Within r2SCAN, the Sr-Ag-Al compound SrAgAl2 (space group R3m, no. 160) is found to have a D(E_F) of 0.38 per eV per atom.

Within HSE06+D3, ordered Bi2Se1.5S1.5 (space group R3m, no. 160) (remark: without spin-orbit coupling) is found to have a calculated band gap E_g of 0.70 eV.

Ba6F3N2P (space group C2/m, no. 12) was studied in r2SCAN+rVV10, where its main component V_zz of the EFG tensor at P equals 1.83 ×10²¹ V/m², its EFG asymmetry parameter η at the P site equals 0.02, its main component V_zz of the EFG tensor at N equals -0.37 ×10²¹ V/m², its EFG asymmetry parameter η at the N site equals 0.44, its N quadrupolar coupling magnitude equals 0.182 MHz and its frequency of the uppermost N NQR line equals 0.157 MHz.

A (0001) slab of zirconium gallium carbide Zr5Ga2C3 (space group R-3m, no. 166) (terminated by Zr over C) was studied in r2SCAN, where its vacuum work function equals 4.54 eV.

CaCo2NSb (space group Cmcm, no. 63) was studied in r2SCAN, where its plasma frequency ω_p equals 1.33 eV, its r.m.s. Fermi speed equals 2.13 ×10⁵ m/s, its λ × ρ_0 equals 68.6 ×10⁻¹⁶ Ω m², its plasma frequency along the direction where it is lowest equals 1.18 eV, its highest plasma frequency ω_p in any direction equals 1.57 eV and its product of resistivity and electron mean free path along the most favourable axis equals 54.1 ×10⁻¹⁶ Ω m².

the Hf-Ti-Rh-Ir compound HfTiRhIr (space group F-43m, no. 216) was studied in r2SCAN, where its plasma frequency ω_p equals 5.76 eV, its r.m.s. Fermi speed equals 4.44 ×10⁵ m/s and its λ × ρ_0 equals 6.85 ×10⁻¹⁶ Ω m².

orthorhombic perovskite lanthanum scandium oxide was studied in HSE06, where its calculated direct gap E_g^dir equals 5.85 eV and its calculated E_g (with SOC) equals 5.82 eV. Experimentally, it has a band gap of 6.0 eV (onset of optical conductivity).

the Ag-Au-Ga compound Ag4Au8Ga (space group Pmm2, no. 25) was studied in r2SCAN, where its optical absorption per unit volume of a small spherical particle in water between 400 and 700 nm equals 34 μm²/μm³ and its optical absorption per unit volume of a small spherical particle in water between 700 and 1350 nm equals 1.7 μm²/μm³.